r²SCAN+U predicts that CoF2 (P42/mnm) has a volume of 11.7 Å³ per atom. Experiment gives it a volume of 11.68 Å³/atom (diffraction).